Task: estimate the DFT-PBE result for orthorhombic V₃Ir₅ (space group Amm2).
Answer: E_form -0.50 eV per atom

Q: What does DFT-r2SCAN give for DyRhIn5 (space group P4/mmm)?
A: The volume is 22.8 Å³ per atom.

Q: What does DFT-r2SCAN give for rhombohedral GeTe?
A: The volume is 27.9 Å³ per atom.
In experiments on GeTe (Fm-3m), the volume is 27.27 Å³/atom (diffraction).

Task: estimate the DFT-PBEsol result for orthorhombic Mg₃AuAl₂ (space group Pmma).
Answer: ρ 4.90 g/cm^3 and density of states at the Fermi level 0.36 per eV per atom

Task: estimate the DFT-HSE06 result for Li2Ca2Cu3As3 (space group P63/mmc).
Answer: calculated E_g (direct) 1.35 eV

Task: estimate the DFT-PBEsol result for zinc-blende ZnS (under uniaxial strain of +0.75% in the [111] direction).
Answer: K_0 78 GPa
When unstrained ZnS (zincblende, F-43m) is measured, the bulk modulus is 77 GPa (low-temperature limit).

Q: What does HSE06@PBE give for monoclinic In₂HfGeO₇ (space group Cm)?
A: The calculated direct gap E_g,dir is 4.137 eV.

Task: estimate the r2SCAN result for a solid solution of 10 mol% GaP in GaAs, Mg-doped at a level of 10^18.9 cm⁻³, grown under hydrogen (10^−2 bar, 1000 °C, anion share 0.8) and thermally annealed at 500 °C.
Answer: log₁₀ of the hole density in cm⁻³ 18.88, log10 dopant solubility [cm^-3] 19.96 and chemical-potential supersaturation -0.504 eV

Q: What does DFT-r2SCAN give for CsCl-type KF?
A: The E_form is -2.87 eV per atom.
Experiment gives KF (Fm-3m) a formation enthalpy of -567 kJ/mol (298.15 K, National Bureau of Standards evaluated thermochemical data).

Q: What does DFT-r2SCAN give for rhombohedral Mg₂Pd₅HgPb₂ (space group R3m)?
A: The E_compound − E_competing phases is 56 meV atom⁻¹ and the density of states at the Fermi level is 0.40 per eV per atom.

Task: estimate the PBE+D3(BJ) result for a sheet of W2MoS6 (space group Cm) (1 layer).
Answer: cleaving energy 0.54 J/m²

Task: estimate the DFT-r2SCAN result for rhombohedral ZrHCl (space group R3̄m).
Answer: minimum plasma energy over polarizations 0.99 eV, integrated solar absorptance A_sol of an optically flat surface 56 %, LSPR quality factor −ε′/ε″ (λ = 633 nm) 0.00, 633 nm reflectivity 32 % and polarization contrast in reflectance at 633 nm 14 points

Q: What does spin-polarised G0W0 from HSE06 (with PBE+U's spin-orbit coupling added) give for ZnNiF4 (space group Cmmm) (start: HSE06)?
A: The QP band gap E_g (G0W0/HSE06, with SOC) is 7.69 eV, the exchange splitting of the conduction band minimum from G0W0 on top of HSE06 including spin-orbit coupling is 0.00 eV and the energy of the lowest unoccupied d state above the CBM (G0W0 on HSE06, with SOC) is 1.46 eV.

Q: What does DFT (LDA) give for cubic VFe₂Cd (space group Fm3̄m)?
A: The E_form is 0.23 eV per atom.

Q: What does DFT-r2SCAN give for monoclinic AlRhO₃ (space group C2/m)?
A: The electronic dielectric constant is 5.18, the lowest optical phonon frequency at Γ is 141 1/cm, the wavenumber of the highest vibrational mode at the Brillouin zone center with TO–LO splitting is 885 1/cm and the mean polar phonon frequency is 466 1/cm.

Task: estimate the DFT-r2SCAN result for tetragonal CaTi₂Ga₄ (space group I4/mmm).
Answer: volume 17.9 Å³ per atom

Q: What does DFT-PBEsol give for tetragonal CaAu₂ (space group I4/mmm) (wavelength: 633, thickness: 10)?
A: The polarization contrast in reflectance at 633 nm is 3 points.

Q: What does DFT-PBEsol give for monoclinic NaLuO₂ (space group C2/m)?
A: The ρ is 7.53 g/cm^3.

Q: What does r2SCAN+rVV10 give for cubic Cs₂RbCoCl₆ (space group Fm3̄m)?
A: The ρ is 3.50 g/cm^3, the E_compound − E_competing phases is 19 meV atom⁻¹ and the cohesive energy of the solid is 3.33 eV per atom.

Q: What does DFT-PBE give for Mg2CdZnO4 (space group P3m1) (+1.2% biaxial strain in the (11-20) plane)?
A: The volume is 13.5 Å³ per atom.

Q: What does r2SCAN+rVV10 give for hexagonal Zr₂PN (space group P6₃/mmc)?
A: The E_form is -1.71 eV per atom.

Task: estimate the DFT-PBEsol result for orthorhombic MoWC₂ (space group Pmc2₁) (superlattice with 2/2 periodicity).
Answer: DOS within ~0.4 eV of E_F 0.189 states/eV per atom

Task: estimate the r2SCAN+rVV10 result for orthorhombic TlCuS (space group Pnma).
Answer: volume 20.9 Å³ per atom

Task: estimate the DFT-PBEsol result for cubic Li₄Zn₄P₃N (space group P4̄3m) (remark: doubtful: the gap is so narrow that the bands may be inverted).
Answer: electron effective mass 0.09 m₀